[HSE06] MnZrS3 (No. 11): theoretical minimum direct band gap = 1.34 eV
[r2SCAN] Y2CO (No. 166): abs(CQ) for O = 0.933 MHz, highest-frequency O NQR line = 0.280 MHz
[HSEsol+SOC] ordered AlAs0.25Sb0.75 (No. 160), at the lattice parameters of Ga4AsSb3: theoretical bandgap = 0.9 eV
[r2SCAN] PrRhSi2 (No. 63): color coordinate L* = 73, CIELAB a* = -3, CIELAB b* = 5, C*ab = 5
[GW (G0W0@r2SCAN)] TiVO4 (No. 12): theoretical bandgap = 1.6 eV
[r2SCAN+rVV10] TiNbTe4 (P2/m): Bader volume averaged over Ti sites = 10.9 Å3, Bader volume averaged over Nb sites = 15.5 Å3, Bader volume averaged over Te sites = 35.3 Å3
[r2SCAN] V3NiB5 (Cmcm): B0 = 288 GPa
[r2SCAN with HSE06 band edges] rhombohedral aluminum carbide: p-type doping limit above the VBM = 0.00 eV, n-type pinning energy below the conduction band minimum = -0.32 eV
[PBE0] rutile GeO2 (P42/mnm), As on Ge's site: metastable E(0/−) - E_VBM = 3.81 eV
[r2SCAN] TiV2O7 (No. 205): shear modulus G = 39 GPa, elastic modulus = 97 GPa
[r2SCAN on a learned potential's paths] V6C5 (No. 151), vanadium vacancy (v_V) diffusion, path: the easiest: migration energy = 4.38 eV
[r2SCAN] B2 AuZn: shear modulus G = 22.6 GPa, elastic modulus = 64.2 GPa, Poisson's coefficient ν = 0.42, mass per unit volume = 14 g/cc, B = 137 GPa, universal anisotropy = 9.6; vs observed: bulk modulus 131.5 GPa (single crystal, from measured elastic constants)
[r2SCAN] indium(III) oxide (In2O3) (No. 194): occupation n_5s per In atom = 0.6, In 5s-band center vs. VBM (occupied states) = -4.46 eV, occupation n_5p per In atom = 0.7, In 5p-band center vs. VBM (occupied states) = -2.74 eV, occupation n_2p per O atom = 4.9, O 2p-band center vs. VBM (occupied states) = -1.91 eV
[r2SCAN+rVV10] La3SnSb2 (Immm): ε2^inter(3 eV) = 9.4, ε2^inter(5 eV) = 9.1
[r2SCAN+rVV10 with HSE06 band edges] I-4 ZnAl2Se4(001) on I4/mmm K2HgO2(001), fit 2: band offset VBM(film) − VBM(substrate) = 0.777 eV, band offset CBM(film) − CBM(substrate) = 0.719 eV
[r2SCAN + SOC] ordered Sn0.875Ge0.125O2 (No. 71): σ/τ at zero doping and T = 900 K = 0.00011 ×10¹⁸ per Ω m s
[r2SCAN] Sc4N2S3 (No. 12): C44 = 63.5 GPa, C55 = 38.9 GPa, C66 = 70.3 GPa, C15 = -12.0 GPa, C25 = -2.9 GPa, C35 = -2.8 GPa
[r2SCAN+rVV10] UO2Br2·3H2O (No. 14): occupation n_1s per H atom = 0.4, H 1s-band center vs. VBM (occupied states) = -7.18 eV, occupation n_4p per Br atom = 5.4, Br 4p-band center vs. VBM (occupied states) = -0.68 eV
[r2SCAN] LaCuMgS3 (No. 11): E(VB) − E(VB−1) = 0.08 eV
[r2SCAN+rVV10] Cs2SnBr4Cl2 (No. 12): abs(CQ) for Cl = 35.0 MHz, highest-frequency Cl NQR line = 17.5 MHz
[HSE06] Ba10N4SeS3 (No. 1): formation energy per atom = -1.2 eV/atom
[LDA] SrRuCuZn (R3m): theoretical bandgap = 0.0 eV
[r2SCAN+rVV10] C4H9CuNO3 (No. 14): nitrogen phonon band centre = 685 cm-1, hydrogen phonon band centre = 1703 cm-1, copper phonon band centre = 202 cm-1, carbon phonon band centre = 843 cm-1, oxygen phonon band centre = 470 cm-1
[PBEsol+SOC] MgFeSn (No. 129), magnetic configuration: parallel: net magnetic moment μ = 0.7 μ_B/atom